formula & space group & system & lab value & theory & remark & result \\
\hline
Cd(0001) on TiSi2(010) (C49 structure) & - & - & - & r2SCAN+rVV10 & - & separation work 1.34 J m-2; min(W$_{sep}$, 2γ_metal) 0.92 J m-2; contact angle θ 0 deg; film–substrate separation 2.35 Å \\
La$_{0.5}$Y$_{0.5}$GaO$_3$/NaNbO$_3$ heterojunction, (001) orientation, at the in-plane lattice constant of NaNbO$_3$ & - & - & - & a dielectric-dependent hybrid + SOC & - & valence band step from NaNbO$_3$ to La$_{0.5}$Y$_{0.5}$GaO$_3$ 0.031 eV; computed energy gap of La$_{0.5}$Y$_{0.5}$GaO$_3$ 5.999 eV; computed energy gap of NaNbO$_3$ 3.531 eV \\
Li3Tl3MgCl8 & R-3m & - & - & HSE06 hybrid DFT & - & computed band-gap energy 2.84 eV \\
Al3GaC2O2 & Fmm2 & +1.6% uniaxial strain along [010], other dimensions held & - & r2SCAN meta-GGA & - & lowest ω$_{opt}$(Γ) (< 0 if imaginary) 150.1 cm^-1; average ε$_∞$ 5.261; orientationally averaged refractive index in the long-wavelength limit 2.294 \\
Rh$_3$LuC & Pm$\bar{3}$m & conduction electrons & - & HSE06 + SOC & - & Seebeck coefficient S at T = 900 K and doping concentration 1e+18 cm⁻³ 8 μV/K; Seebeck coefficient S at T = 900 K and doping concentration 1e+19 cm⁻³ 7 μV/K; Seebeck coefficient S at T = 900 K and doping concentration 1e+20 cm⁻³ -1 μV/K; Seebeck coefficient S at T = 900 K and doping concentration 1e+21 cm⁻³ -41 μV/K \\
Ga$_2$AgPd$_2$ & P$\bar{3}$m1 & - & - & r2SCAN meta-GGA & - & lowest ω$_{opt}$(Γ) (< 0 if imaginary) 79.74 cm^-1 \\
Mg2MnTa2O8 & C2/c & - & - & r2SCAN+U & - & energy above the hull (EAH) 9 meV per atom; density 6.64 g/cm^3; ΔH$_f$ (incl. SOC) -3.025 eV/atom \\
Sc$_5$Si$_2$S$_3$ & C2/m & - & - & DFT (PBEsol) & - & ρ(300 K) for 8 nm × 8 nm wire 38.1 μΩ-cm \\
SnZnPb$_3$Te$_5$ & R3m & - & - & r2SCAN meta-GGA & - & lowest ω$_{opt}$(Γ) (< 0 if imaginary) -39.44 cm^-1 \\
AuSr$_4$N & I4$_1$/a & - & - & r2SCAN meta-GGA & - & unscreened free-electron (Drude) plasma energy 1.56 eV; lowest of the three principal unscreened plasma energies 1.19 eV; plasmonic quality factor −ε$_1$/ε$_2$ at 633 nm 0.28; α$_s$ (opaque sample) 54 %; VLT (10 nm film) 58 %; hyperbolic spectral bandwidth Δ(ħω) 0.00 eV \\
YTeSe & Immm & - & - & r2SCAN+rVV10 & - & unscreened free-electron (Drude) plasma energy 4.16 eV; lowest of the three principal unscreened plasma energies 0.34 eV; lowest plasmon frequency 2.52 eV; threshold photon energy ħω_ib for interband absorption 0.37 eV; width of the transparent window on the high-energy side of the plasmon 0.00 eV; α$_s$ (opaque sample) 60 % \\
kesterite SnZnCu$_2$Se$_4$ & - & Cl atom occupying a Se lattice site, 1/20 substitution & - & HSE06 hybrid DFT & doubtful & substitutional energy 0.54 eV \\
Pd$_2$YBaAs$_2$ & P$\bar{3}$m1 & - & - & r2SCAN meta-GGA & - & density of states at the Fermi level 0.23 per eV per atom \\
Mg5Pd4Al4 & I4/m & - & - & r2SCAN meta-GGA & - & hyperbolic spectral bandwidth Δ(ħω) 0.00 eV; mean ε2 over 800–2500 nm (interband only, no Drude term) 70 \\
Rh$_2$O$_3$(001) slab & Pbcn & terminated by a half layer of O over O and Rh, from the bulk band edges & - & HSE06 hybrid DFT & - & surface ionisation energy 7.40 eV \\
SnGa$_4$Zn & P6/mmm & - & - & r2SCAN meta-GGA & - & mean Bader basin volume V$_{Bader}$ of Zn 16.0 Å³; mean Bader basin volume V$_{Bader}$ of Ga 18.9 Å³; mean Bader basin volume V$_{Bader}$ of Sn 26.4 Å³ \\
Pa$_2$S$_5$ & C2/c & - & - & r2SCAN shifted to the HSE06 gap & - & computed E$_{onset}$ − E$_g$ 0.11 eV; direct optical absorption onset E$_{onset}$ at 10 μm⁻¹ 1.71 eV; coefficient of direct absorption for 589 nm light 25 per μm; ideal solar conversion efficiency of a 0.5 micron thick PV cell without phonon-assisted absorption 28.7 % \\
a-Ti$_{0.8}$Al$_{0.2}$O$_{1.9}$ in contact with GaAs & - & - & - & r2SCAN with hybrid band edges & a learned potential made the glass; this method failed its lab check & valence band offset (barrier for holes) 2.652 eV \\
Ti$_2$Y$_2$O$_7$ & Cmc2$_1$ & - & Ti2Y2O7 (Fd-3m): refractive index 2.34 (quoted bulk value) & r2SCAN meta-GGA & - & optical dielectric constant 4.81; ε$_{ion}$ 30.3; index of refraction 2.19; linear birefringence 0.040; below-gap reflectance 0.140; electronic polarizability volume 17.3 Å³ per formula unit \\
Pt$_2$Ni$_2$Co$_3$ & C2/m & - & - & r2SCAN meta-GGA & - & C$_{46}$ 4.6 GPa \\
W2Mo5 & R-3m & - & - & r2SCAN meta-GGA & - & average volume per atom 15.7 A^3/atom \\
HfTiP & P-62m & (10-10) surface, ending in Hf over P & - & r2SCAN meta-GGA & - & mean of the two principal surface stresses (tension positive) 1.7 N/m \\
C$_{10}$H$_4$ClNO$_2$S$_2$ & Pnma & - & - & r2SCAN+rVV10 shifted to the HSE06 gap & - & computed E$_{onset}$ − E$_g$ 0.28 eV; direct optical absorption onset E$_{onset}$ at 10 μm⁻¹ 2.21 eV; coefficient of direct absorption for 589 nm light 5.8 per μm; ideal solar conversion efficiency of a 0.5 micron thick PV cell without phonon-assisted absorption 19.7 % \\
Tl$_2$B$_{12}$H$_{12}$ & Fm$\bar{3}$ & - & - & r2SCAN meta-GGA & - & energy above the hull (EAH) 0.0 meV per atom; crystal binding energy relative to isolated atoms 4.34 eV/atom; density 2.98 g/cm^3; ΔH$_f$ (incl. SOC) -0.225 eV/atom \\
Cs2NaGdSb2 & Ibam & - & - & r2SCAN+rVV10 & - & net magnetic moment μ 0.00 Bohr magnetons per atom \\
Zn$_2$Mn$_2$N & P4/mmm & - & - & MACE-MPA-0 (machine-learned potential) & - & lowest ω$_{opt}$(Γ) (< 0 if imaginary) -68.74 cm^-1 \\
Ga$_3$Cr$_2$Si & C2 & - & - & r2SCAN meta-GGA & - & ΔE$_f$ -0.01 eV/atom \\
monoclinic ScOF & P2$_1$/c & - & - & r2SCAN meta-GGA & - & C$_{11}$ 241 GPa; C$_{12}$ 105 GPa; C$_{13}$ 92.0 GPa; C$_{22}$ 309 GPa; C$_{23}$ 92.0 GPa; C$_{33}$ 288 GPa \\
Zr8C3N2 & C2/m & C 1s core level, reference: graphite, in space group 194 & - & r2SCAN meta-GGA & - & binding energy with respect to E$_F$ 281.99 eV; core-level shift -2.41 eV; core-level shift in the initial-state approximation -1.16 eV; core-level shift due to final-state effects -1.25 eV \\
Ca3Al2N4 & C2/c & electrons & - & HSE06 + SOC & - & Seebeck coefficient S at room temperature and doping concentration 1e+18 cm⁻³ -527 μV/K; Seebeck coefficient S at room temperature and doping concentration 1e+19 cm⁻³ -330 μV/K; Seebeck coefficient S at room temperature and doping concentration 1e+20 cm⁻³ -145 μV/K; Seebeck coefficient S at room temperature and doping concentration 1e+21 cm⁻³ -41 μV/K \\
Ag3Zn2In & Pmmn & - & - & r2SCAN meta-GGA & - & hyperbolic spectral bandwidth Δ(ħω) 0.00 eV; mean ε2 over 800–2500 nm (interband only, no Drude term) 31 \\
Tm$_2$TbNa$_3$Te$_6$ & C2/m & - & - & r2SCAN+rVV10 & - & m$_e$* 0.45 m₀ \\